Computed values

crystal & space group & case & theory & volume [Å³/atom] & experimental value \\
\hline
ZrTiSi$_2$O$_8$ & Pmma, no. 51 & superlattice period 2 + 2 & SevenNet-l3i5 (machine-learned potential) & 10.7 & - \\
PbPa2O6 & P-31m & - & r2SCANh & 17.1 & - \\
ZnInAsSe & R3m, no. 160 & (0001) biaxial strain, ε = -1% & HSE06 hybrid DFT & 25.6 & - \\
Cu2SiSe3 & P1 & - & HSE06 hybrid DFT & 21.0 & - \\
CaPbSe$_2$ & P4/mmm, no. 123 & - & r2SCAN+rVV10 & 27.6 & - \\
Ca$_3$SnI$_8$ & R-3m, no. 166 & - & r2SCAN+rVV10 & 40.4 & - \\
Fe$_4$Co$_3$ & I4/mmm, no. 139 & P = 8 GPa & MEAM (force field) & 11.3 & - \\
Ta$_3$CaN & Cmcm, no. 63 & - & GGA-PBEsol & 16.6 & - \\
LaYTa$_2$O$_8$ & Cm, no. 8 & superlattice period 1 + 1 & r2SCAN meta-GGA & 13.4 & - \\
YFe$_2$O$_6$ & P-31m, no. 162 & - & r2SCAN meta-GGA & 11.0 & - \\
LiLa$_2$Rh$_4$P$_3$ & P-4m2, no. 115 & - & r2SCAN meta-GGA & 16.7 & - \\
AuCu3-type PuPt$_3$ & - & - & GGA-PBEsol & 16.9 & volume = 17.32 Å³/atom (diffraction) \\
Sb$_2$S$_3$ & P2$_1$/c, no. 14 & - & r2SCAN+rVV10 & 26.1 & Sb2S3 (Pnma): volume = 24.25 Å³/atom (173 K, diffraction) \\
Mn$_6$O$_7$F$_5$ & Amm2, no. 38 & - & r2SCAN+U & 10.6 & - \\
CsKBr$_2$ & R-3m, no. 166 & P = 3 GPa & r2SCAN meta-GGA & 36.1 & - \\
MnNi$_5$Ga$_4$ & P4/mmm, no. 123 & P = 10 GPa & GGA-PBEsol & 11.3 & - \\
CsZnP & P-6m2, no. 187 & uniaxially strained by -1.6% along [1-100] & PBEsol+D3(BJ) & 25.9 & - \\
InAl2P3 & P3m1 & +0.5% biaxial strain in the (0001) plane & PET-MAD-S 1.6 (machine-learned potential) & 22.3 & - \\
Ta2Nb2SiC2 & R3m & +2.4% biaxial strain in the (0001) plane & PET-OMat-S (machine-learned potential) & 14.5 & - \\
Rb$_3$NdAc$_2$Te$_6$ & C2/m, no. 12 & - & r2SCAN+rVV10 & 41.6 & - \\
Ni$_2$Pd$_4$As$_3$ & Amm2, no. 38 & - & r2SCAN meta-GGA & 14.4 & - \\
Cu3Au-type Pt$_3$Zn & - & - & r2SCAN meta-GGA & 14.8 & volume = 14.75 Å³/atom (diffraction) \\
SrMg$_2$Pd$_2$ & I4/mmm, no. 139 & - & r2SCAN meta-GGA & 22.4 & - \\
RbSn$_2$Br$_5$ & I4/mcm, no. 140 & - & SevenNet-0+D3(BJ) (machine-learned potential) & 32.2 & - \\
VFeCo2 & P4/mmm & - & r2SCAN meta-GGA & 11.3 & - \\
LiBaLaTeO$_6$ & R3, no. 146 & - & r2SCAN meta-GGA & 13.1 & - \\
Co5Al3 & Cmmm & - & r2SCAN meta-GGA & 11.4 & - \\
Ti$_{0.75}$V$_{0.25}$O$_2$ & C2/m, no. 12 & randomly mixed alloy & r2SCAN+U & 11.8 & - \\
KIn$_5$Se$_8$ & C2/m, no. 12 & - & r2SCAN+rVV10 & 27.0 & - \\
Y$_3$ZrN$_4$ & Cmmm, no. 65 & - & r2SCAN meta-GGA & 13.8 & - \\
MgNi$_2$O$_3$ & Immm, no. 71 & - & r2SCAN meta-GGA & 9.1 & - \\
InGa$_4$AlAs$_2$N$_4$ & P1, no. 1 & - & GGA-PBEsol & 14.8 & - \\